Compound & Symmetry & measured & Functional & Heat capacity at constant volume (50 K) [J/(mol K)] & Heat capacity at constant volume (100 K) [J/(mol K)] & Heat capacity at constant volume (200 K) [J/(mol K)] & Heat capacity at constant volume (298 K) [J/(mol K)] & Heat capacity at constant volume (600 K) [J/(mol K)] & Heat capacity at constant volume (1000 K) [J/(mol K)] \\
\hline
triclinic C18H14CuN8 & P-1 & - & r2SCAN+rVV10 & 115 & 205 & 328 & 430 & 660 & 812 \\
Ba2Ru3O8 & C2/m & - & r2SCAN meta-GGA & 49 & 110 & 205 & 256 & 304 & 317 \\
monoclinic Cs2Cu3TiF12 & P21/c & - & r2SCAN meta-GGA & 122 & 223 & 335 & 385 & 430 & 443 \\
monoclinic HfTiS4 & C2/m & - & r2SCAN+rVV10 & 30.0 & 72.0 & 118.8 & 134.4 & 145.8 & 148.2 \\
BaSr2As2 & P-3m1 & - & r2SCAN+rVV10 & 63.0 & 101.0 & 118.0 & 121.5 & 124.0 & 124.5 \\
orthorhombic K2EuF6 & Immm & - & r2SCAN meta-GGA & 46.8 & 117.0 & 182.7 & 203.4 & 218.7 & 222.3 \\
hexagonal Ca5V3O13 & P63/m & - & r2SCAN meta-GGA & 69 & 187 & 330 & 399 & 481 & 506 \\
orthorhombic Pr2ThS5 & Pnma & - & r2SCAN meta-GGA & 53.6 & 118.4 & 170.4 & 185.6 & 196.0 & 198.4 \\
cubic Rb7NaSi8 & Pa-3 & - & r2SCAN meta-GGA & 187 & 274 & 346 & 371 & 392 & 397 \\
monoclinic celsian BaAl2Si2O8 & - & - & r2SCAN meta-GGA & 39 & 88 & 161 & 211 & 281 & 307 \\
hexagonal SrAs2O6 & P63/mcm & - & r2SCAN meta-GGA & 19.8 & 55.8 & 117.0 & 156.6 & 202.5 & 216.0 \\
rhombohedral RbYO2 & R-3m & - & r2SCAN meta-GGA & 20.4 & 45.6 & 75.2 & 86.8 & 96.0 & 98.4 \\
orthorhombic ZrW2O8 & Pmn21 & ZrW2O8 (α, P213): heat capacity 207.01 J/(mol K) (298.15 K) & r2SCAN meta-GGA & 51 & 104 & 170 & 204 & 249 & 264 \\
orthorhombic Y2HfS5 & Pnma & - & r2SCAN meta-GGA & 40.0 & 104.8 & 164.0 & 181.6 & 195.2 & 197.6 \\
tetragonal BaNd2CoS5 & I4/mcm & - & r2SCAN meta-GGA & 71.1 & 142.2 & 193.5 & 208.8 & 220.5 & 223.2 \\
tetragonal Y2Ti2O5S2 & I4/mmm & - & r2SCAN meta-GGA & 29 & 96 & 183 & 222 & 258 & 268 \\
monoclinic Sm2(CN2)3 & C2/m & - & r2SCAN meta-GGA & 31 & 84 & 147 & 180 & 226 & 250 \\
Zr3GeO & Cmcm & - & r2SCAN meta-GGA & 21.0 & 63.0 & 100.5 & 112.5 & 121.5 & 123.5 \\
hexagonal Mn3Ir & P63/mmc & - & r2SCAN meta-GGA & 24.8 & 61.6 & 87.2 & 93.6 & 98.4 & 99.2 \\
changoite (Na2Zn(SO4)2·4H2O) & - & - & r2SCAN meta-GGA & 68 & 162 & 275 & 350 & 468 & 530 \\
rhombohedral Sr2SeS & R-3m & - & r2SCAN+rVV10 & 34.8 & 70.8 & 90.8 & 95.6 & 98.8 & 99.2 \\
Ag2MnSnS4 & I-4 & - & r2SCAN meta-GGA & 72.0 & 121.6 & 169.6 & 184.8 & 195.2 & 198.4 \\
orthorhombic MnFeGaO4 & Imma & - & r2SCAN+U & 14.0 & 49.0 & 106.4 & 135.1 & 163.1 & 170.1 \\
cubic CeRu4P12 & Im-3 & - & r2SCAN meta-GGA & 39 & 139 & 294 & 355 & 405 & 416 \\
triclinic Sr3P4O13 & P-1 & - & r2SCAN meta-GGA & 68 & 156 & 264 & 332 & 430 & 470 \\
hexagonal RbCa(CO3)F & P-62m & - & r2SCAN meta-GGA & 42.0 & 78.4 & 110.6 & 126.7 & 152.6 & 165.2 \\
InGaS2 & I4/mcm & - & r2SCAN meta-GGA & 33.6 & 59.2 & 83.6 & 91.6 & 97.6 & 98.8 \\
tetragonal CoGaAlO4 & P41 & - & r2SCAN+U & 8.4 & 37.1 & 91.7 & 124.6 & 158.9 & 168.7 \\
monoclinic MgGaAlTe2Se2 & C2 & - & r2SCAN+rVV10 & 61.6 & 109.9 & 150.5 & 162.4 & 171.5 & 173.6 \\
hexagonal ScZn2 & P63/mmc & - & r2SCAN meta-GGA & 21.9 & 51.0 & 67.5 & 71.4 & 73.8 & 74.4 \\
tetragonal FeV2O4 & I41/a & - & r2SCAN+U & 14.0 & 45.5 & 102.9 & 133.0 & 162.4 & 170.1 \\
α-SnSe & Pnma & heat capacity 47.44 J/(mol K) (polycrystal, 295 K, differential scanning calorimetry) & r2SCAN+rVV10 & 25.4 & 40.2 & 47.0 & 48.6 & 49.6 & 49.8 \\